{"compound": "Cu2InAlTe4", "space_group": "I-42m", "system": "(100) surface, 12.2 Å film", "method": "WC", "remark": "doubtful: it includes the strain energy of another functional's geometry", "surface energy [J/m2]": 0.60}
{"compound": "ordered Sn0.5Ge0.5O2", "space_group": "#47", "method": "MACE-MPA-0+D3(BJ) (machine-learned potential)", "formation energy [eV/atom]": -1.83}
{"compound": "Ti2MoSb", "space_group": "#123", "method": "DFT-r2SCAN", "log moment slope with log volume": 4.72, "hydrostatic bulk modulus [GPa]": 152}
{"compound": "CaBi2", "space_group": "#141", "method": "r²SCAN+rVV10", "states at Fermi level with spin-orbit coupling [per eV per atom]": 0.33}
{"compound": "NbTe3", "space_group": "#63", "method": "DFT-r2SCAN", "density [g/cm³]": 7.09, "energy above competing phases [meV/atom]": 34, "cohesive energy [eV/atom]": 3.72, "states at Fermi level [per eV per atom]": 0.42}
{"compound": "Cu2MnZr8(PO4)12", "space_group": "P-1", "method": "r²SCAN+U", "other spins edge below the valence band top [eV]": 0.00, "other spins edge above the conduction band bottom [eV]": 0.30}
{"compound": "CaYCuSe2S", "space_group": "#63", "method": "HSE06+SOC", "undoped Seebeck coefficient (a, 900 K) [μV/K]": -563, "undoped Seebeck coefficient (b, 900 K) [μV/K]": -161}
{"compound": "Ti5Nb3C4", "space_group": "#8", "system": "neutral C vacancy (V_C) (site 1 of 3), 24 atoms per supercell, pure elements as reference", "method": "DFT-HSE06", "remark": "doubtful: it includes the strain energy of another functional's geometry", "formation energy [eV]": 2.95}
{"compound": "MgPbZn2Se4", "space_group": "#121", "method": "AM05", "calculated band gap [eV]": 0.97}
{"compound": "NaCuTiS3", "space_group": "#62", "method": "DFT-r2SCAN", "elastic constant (C44) [GPa]": 35.8, "elastic constant (C55) [GPa]": 7.2, "elastic constant (C66) [GPa]": 19.4}
{"compound": "Pt9Cu3B5", "space_group": "#189", "method": "DFT-r2SCAN", "electrons per atom (filled shells, Pt 5d)": 8.9, "band centre from the Fermi level (filled shells, Pt 5d) [eV]": -4.14, "electrons per atom (filled shells, Cu 3d)": 9.8, "band centre from the Fermi level (filled shells, Cu 3d) [eV]": -2.29, "electrons per atom (filled shells, B 2p)": 2.5, "band centre from the Fermi level (filled shells, B 2p) [eV]": -5.43}
{"compound": "Sr2CrO5", "space_group": "#12", "method": "DFT-r2SCAN", "electron density of states mass [m_e]": 15, "effective density of conduction states at 300 K [per cm³]": 1.5e+21, "distance to the next conduction band [eV]": 0.00, "hole mass [m_e]": 2.9, "hole density of states mass [m_e]": 5.5, "effective density of valence states at 300 K [per cm³]": 3.2e+20}
{"compound": "Mg3PtAl3Ge2", "space_group": "#189", "method": "DFT-PBEsol", "lowest optical phonon at the zone centre (negative if imaginary) [cm⁻¹]": 105.4, "resistivity from phonons at 300 K (in the basal plane) [μΩ cm]": 15.48, "resistivity from phonons at 300 K (along c) [μΩ cm]": 8.806, "electron-phonon coupling constant λ": 0.205, "electrons' mean free path at 300 K [nm]": 19.88}
{"compound": "NaNbF5", "space_group": "#15", "method": "DFT-r2SCAN", "energy above hull [meV/atom]": 54, "cohesive energy [eV/atom]": 4.91, "density [g/cm³]": 3.20}
{"compound": "TmPdAs", "space_group": "#62", "method": "r²SCAN+SOC", "remark": "The undoped crystal's own electrons and holes change the coefficient by 10 μV/K or more up to 10¹⁹ per cm³ at 300 K, up to 10²⁰ at 600 K and up to 10²⁰ at 900 K, and the second set's often at heavier doping and lower temperature too. Those values, of which some even have their sign reversed, hang on the gap, and on giving electrons and holes the same relaxation time. r2SCAN usually makes a gap too narrow. In the DFT code and without spin-orbit coupling, HSE06 gives these bands no gap", "undoped Seebeck coefficient (c, 300 K) [μV/K]": -28, "undoped Seebeck coefficient (c, 600 K) [μV/K]": -48, "undoped Seebeck coefficient (c, 900 K) [μV/K]": -58}
{"compound": "Fd-3m LaRu2(111) on Im-3m W(111), fit 4", "method": "r²SCAN+rVV10", "work of separation [J/m²]": 4.16, "shortest distance across [Å]": 2.48, "contact potential [eV]": -1.29}
{"compound": "rock salt-type TiN(001)/Ba(110) interface", "method": "r²SCAN+rVV10", "work of separation [J/m²]": 0.94, "work of adhesion (at most twice the metal's surface energy) [J/m²]": 0.80, "contact angle [degrees]": 0, "spacing [Å]": 2.74}
{"compound": "Y2SiTe", "space_group": "#166", "method": "r²SCAN, for its lowest face", "surface energy [J/m²]": 0.68, "work function [eV]": 3.94}
{"compound": "CaMgGa4", "space_group": "P-6m2", "method": "DFT-r2SCAN", "bulk modulus [GPa]": 58}
{"compound": "defect chalcopyrite HgIn2Se4", "system": "structure relaxed with r2SCAN+rVV10", "method": "G₀W₀@HSE06", "calculated band gap [eV]": 1.83, "measured": "band gap 1.45 eV"}
{"compound": "Zr2AlSi2", "space_group": "C2/c", "method": "DFT-r2SCAN", "field gradient Vzz (Zr) [×10²¹ V/m²]": 3.82, "field gradient's asymmetry (Zr)": 0.40, "quadrupole coupling size (Zr) [MHz]": 16.3, "highest NQR line (Zr) [MHz]": 4.74, "field gradient Vzz (Al) [×10²¹ V/m²]": -0.69, "field gradient's asymmetry (Al)": 0.08}
{"compound": "nitratine (NaNO3)", "method": "DFT-PBEsol", "calculated smallest direct gap [eV]": 3.352}
{"compound": "Y2MgNi", "space_group": "P4/mmm", "method": "DFT-r2SCAN", "colour CIELAB (L*)": 78, "colour CIELAB (a*)": -4, "colour CIELAB (b*)": 2, "colour CIELAB (C*)": 4}
{"compound": "CuAgB2S4", "space_group": "I-4", "system": "+1.2% biaxial strain in the (100) plane", "method": "DFT-r2SCAN", "lowest optical phonon at the zone centre (negative if imaginary) [cm⁻¹]": 64.37}